Calculated properties

formula & space group & system & experiment & functional & remark & result \\
\hline
HfZrO$_4$ & P$\bar{1}$ & N$_{\mathrm{O}}$, most favourable growth environment for this defect, position 2i, (x, y, z) = (0.43, 0.17, 0.34) & - & r2SCAN with HSE06 band edges & further charges may be stable & formation energy (charge +3, Fermi level at VBM) -2.31 eV; formation energy (charge 0, Fermi level at VBM) 2.24 eV; formation energy (charge -1, Fermi level at VBM) 4.28 eV \\
Sr$_2$MgBiSb & Cmc2$_1$ & - & - & r2SCAN+rVV10 & - & C44 17.3 GPa; C55 28.7 GPa; C66 31.6 GPa \\
PbSnO3/SrHf0.25Ti0.75O3 on SrHf0.25Ti0.75O3(001) & - & - & - & a dielectric-dependent hybrid + SOC & - & VBM of PbSnO$_3$ relative to SrHf$_{0.25}$Ti$_{0.75}$O$_3$ 0.552 eV; theoretical band gap E$_g$ of PbSnO$_3$ 3.231 eV; theoretical band gap E$_g$ of SrHf$_{0.25}$Ti$_{0.75}$O$_3$ 3.691 eV \\
Sr2GaTaO6 & I4/m & (110) surface, ending in Sr2O2 over O, from the bulk band edges & - & DFT-r2SCAN & - & surface EA -0.23 eV \\
C$_{22}$H$_{24}$Cl$_4$Cu$_2$N$_6$S$_2$ & P$\bar{1}$ & - & - & r2SCAN+rVV10 & - & EFG tensor eigenvalue V$_{zz}$ for Cu -12.2 ×10²¹ V/m²; EFG asymmetry (Cu) 0.31; size of the Cu NMR quadrupolar coupling C$_Q$ 64.7 MHz; highest ν$_{NQR}$(Cu) 32.8 MHz; EFG tensor eigenvalue V$_{zz}$ for S -24.4 ×10²¹ V/m²; EFG asymmetry (S) 0.73 \\
FeIn2AlO6 & R3 & - & - & r2SCAN+U & without LO-TO splitting & highest-frequency Γ mode without LO–TO splitting 670 cm^-1 \\
CuAl$_3$As$_2$Se$_2$ & P$\bar{4}$m2 & T/K = 300 & - & DFT-r2SCAN & - & median MFP of heat-carrying phonons 83 nm; median v$_g$ (heat carriers) 2.5 km s⁻¹; κ-weighted median phonon relaxation time 32 ps \\
KNaPtO2 & Pmmn & - & - & DFT-r2SCAN & - & theoretical E$_{gap}$ 1.84 eV \\
cubic double perovskite Ba$_2$MgWO$_6$ & - & Co$_{\mathrm{Mg}}$ & - & r2SCAN with HSE06 band edges & further charges may be stable & 0–0 transition energy for electron capture starting from charge state +1 2.50 eV; lattice relaxation energy for electron capture by the +1 charge state 0.90 eV; mean energy of the phonons coupled to electron capture by a center of charge +1 67 meV; lower bound on the Huang–Rhys factor S for electron capture in charge state +1 13.4; PL peak position for radiative electron capture by the +1 charge state 1.60 eV \\
Cu$_3$CdTi$_4$O$_{12}$ & Im$\bar{3}$ & - & - & DFT-r2SCAN & - & ΔH$_f$ -2.33 eV per atom \\
NaCu$_2$VS$_4$ & P$\bar{4}$2m & with the lattice vectors of NaCu$_2$VSe$_4$ & - & PBE0 & - & theoretical smallest valence-to-conduction band gap at the same k-point 2.963 eV \\
WTaAl$_2$ & Cmmm & - & - & DFT-PBEsol & - & lowest optical phonon frequency at Γ (imaginary shown as negative) 44.59 cm^-1 \\
AlVW2O8 & P2/c & (010) surface, ending in 4 O over AlV & - & r2SCAN+U & - & magnetic moment within the atomic spheres of the uppermost V atoms 1.58 μ_B; magnetic moment within the atomic spheres of the uppermost W atoms 0.38 μ_B \\
amorphous 43.3Ta$_2$O$_5$–42.5HfO$_2$–14.2Al$_2$O$_3$ (mol%) & - & - & - & r2SCAN+rVV10 & a learned potential made the glass; this method failed its lab check; its conductivities tend to be low & AF thermal conductivity at 300 K 0.720 W/(m·K); thermal diffusivity at 300 K 0.309 mm²/s \\
LiMgBN$_2$ & I$\bar{4}$m2 & - & - & HSEsol & - & V/N 12.4 Å3/atom \\
Ca$_3$Pd$_4$Sb$_4$ & Immm & - & - & DFT-r2SCAN & - & ΔH$_f$ -0.91 eV per atom \\
Ca4Sn3GeN8 & R-3m & - & - & DFT-r2SCAN & - & ω$_{max}$ 637 cm^-1; frequency of the uppermost LO branch as q → 0 637 cm^-1; average phonon frequency 332 cm^-1; Debye temperature from the first moment of the phonon density of states 637 K; largest phonon DOS gap 0 cm^-1; zero-point vibrational energy 61.8 meV/atom \\
NbIr$_6$Al$_5$ & Immm & - & - & DFT-r2SCAN & - & mean Bader basin volume V$_{Bader}$ of Nb 11.2 Å3; mean Bader basin volume V$_{Bader}$ of Ir 22.5 Å3; mean Bader basin volume V$_{Bader}$ of Al 4.5 Å3 \\
AgFeP$_2$O$_7$ & P2$_1$/c & - & - & r2SCAN+U & - & Neel temperature 34 K; mean-field estimate of the ordering temperature 52 K; Curie–Weiss θ -64 K; spin wave (SW) bandwidth W$_{SW}$ 6.0 meV; maximum magnon velocity 3.7 km s⁻¹; lowest spin-wave speed c$_{min}$ 0.87 km s⁻¹ \\
CaMoFe & Pmmn & - & - & DFT-r2SCAN & - & V/N 23.5 Å3/atom \\
KFe$_2$S$_3$ & Cmcm & - & - & DFT-r2SCAN & - & m$_e$* along c 11 m_0; electron effective mass along [100] 18 m_0; effective mass of electrons along the crystallographic b axis 24 m_0 \\
MgRh2AgB & P4/mmm & - & - & DFT-PBEsol & - & V/N 14.0 Å3/atom \\
tetragonal Fe$_2$B(211)/monoclinic As$_2$Te$_3$(201) junction & - & - & - & r2SCAN+rVV10 & this method failed a lab check: work of separation & work of separation 1.63 J/m² \\
LaMgCu$_4$Al$_2$ & R$\bar{3}$m & - & - & DFT-r2SCAN & - & La 5d contribution to N(E$_F$) in states per eV per La atom 1.55; La 4f contribution to N(E$_F$) in states per eV per La atom 0.11; Cu 3d contribution to N(E$_F$) in states per eV per Cu atom 0.14; Al 3p contribution to N(E$_F$) in states per eV per Al atom 0.98 \\
PdAlCrO$_6$ & P4$_2$nm & T/K = 300 & - & DFT-r2SCAN & - & median MFP of heat-carrying phonons 100 nm; median v$_g$ (heat carriers) 4.6 km s⁻¹; κ-weighted median phonon relaxation time 17 ps \\
HfCu$_4$Au & F$\bar{4}$3m & - & - & DFT-r2SCAN & - & mass density 12.79 g/cc; energy relative to the most stable decomposition products -65 meV/atom; cohesive energy (E$_{coh}$) 4.51 eV per atom; DOS(E$_F$) 0.57 per eV per atom \\
SrSc$_2$O$_2$(107) surface & I4/mmm & - & - & r2SCAN+rVV10 & - & surface energy σ 0.89 J/m² \\
VCl$_3$ & R$\bar{3}$ & - & formation enthalpy -580.8 kJ/mol (298 K, standard value quoted from the CRC Handbook) & LAK & - & ΔH$_f$ -1.76 eV per atom \\
TiMnRhSi & F$\bar{4}$3m & - & - & HSEsol & - & C$_{44}$ 155.4 GPa; VRH Poisson's ratio 0.246; polycrystalline longitudinal sound velocity 7.690 km s⁻¹; transverse sound velocity v$_t$ of the polycrystalline aggregate 4.465 km s⁻¹; θ$_D$^el 641.0 K \\
Hf$_5$CrN$_6$ & P2/m & - & - & DFT-HSE06 & - & D(E) averaged from about 0.4 eV below to about 0.4 eV above E$_F$ 0.244 states/eV per atom; spin polarization ratio near the Fermi energy -7.67 %; largest atomic spin magnetic moment 2.365 μ_B \\
NiMn$_2$N$_2$ & I4/mmm & - & - & DFT-r2SCAN & - & K$_0$ 178 GPa \\
Y$_5$Ir$_{0.5}$Rh$_{1.5}$In$_4$ & Pbam & chemically disordered alloy & - & DFT-r2SCAN & - & alloy mixing energy E$_{mix}$ -0.7 meV/atom; interaction parameter Ω -0.020 eV per shared site; mass density 7.24 g/cc; excess volume relative to Vegard's law 0.0 % \\